Simulation summary

formula, symmetry, case, method, volume [Å³/atom], expt.
ordered BeSe0.4Te0.6, I-4m2, pressure: 12 GPa, DFT-PBEsol, 17.4, -
HfZrMnCo, F-43m, -, DFT-r2SCAN, 15.8, -
2H-niobium(IV) sulfide, P63/mmc, uniaxially strained by -0.75% along [1-100], rev-vdW-DF2, 18.7, -
HfCo4In, F-43m, -, DFT-r2SCAN, 13.8, -
Sr2Ca2Cd2P2BiSb, Cm, -, optB88-vdW, 29.4, -
Zr8Ni3Ge, P422, -, DFT-PBEsol, 18.2, -
Mn3TiSb2(PO4)6, P1, -, r2SCAN+U, 13.0, -
Na5CuO2Se, P4/mmm, -, DFT-r2SCAN, 19.0, -
Be2PoTe, P-4m2, -, HSE06+D3, 22.4, -
C12H18CdN10O10P2, P-1, -, r2SCAN+rVV10, 9.7, -
HgSnS, P21/m, -, r2SCAN+rVV10, 27.4, -
Pu2N2F, C2/m, -, DFT-r2SCAN, 15.4, -
VO2, C2/m, -, MACE-MPA-0 (machine-learned potential), 11.0, VO2 (P21/c): volume = 9.84 Å³/atom (diffraction)
Si7Ge9, P3m1, -, DFT-r2SCAN, 21.5, -
PdAu4Zn, C2/m, -, DFT-r2SCAN, 16.4, -
Mg4Zn3CdIn4, P-43m, -, r2SCAN+D4, 22.1, -
ordered Sr0.5Ca0.5S0.5Se0.5, R3m, -, optB88-vdW, 26.7, -
KCN, Cc, -, DFT-PBEsol, 22.6, -
La2BiO5, P21/c, -, DFT-r2SCAN, 16.1, -
ordered Hg0.75Zn0.25Se0.25Te0.75, Pmm2, +0.8% biaxial strain parallel to (001), Stillinger-Weber (force field), 31.1, -
BiSb3Se4Te2, Cm, -, vdW-DF2, 34.0, -
ordered Ga0.5Al0.5O, R-3m, -, DFT-HSE06, 10.3, -
Sb4GaN4As, I-4m2, -, PET-MAD-S 1.6 (machine-learned potential), 18.5, -
Y3Ru, Cmcm, -, DFT-r2SCAN, 26.9, -
SrZrP2O8, C2/m, -, MACE-MPA-0 (machine-learned potential), 14.7, -
BaSrSb2O7, Amm2, -, MACE-MPA-0 (machine-learned potential), 15.3, -
SbNbO4, P21/c, -, SevenNet-l3i5+D3(BJ) (machine-learned potential), 13.9, SbNbO4 (Pna21): volume = 13.47 Å³/atom (diffraction)
B3 calcium monotelluride, -, -, r2SCAN+rVV10, 43.7, CaTe (Fm-3m): volume = 31.93 Å³/atom (diffraction)
Tl2CaO4, Cmcm, -, DFT-r2SCAN, 13.9, volume = 13.72 Å³/atom (diffraction)
ErSeF, Pnma, -, DFT-r2SCAN, 20.6, volume = 21.06 Å³/atom (diffraction)
La3BiO4Br4, Pmm2, -, r2SCAN+rVV10, 21.2, -
Lu2TiO5, Cmcm, -, DFT-r2SCAN, 13.9, -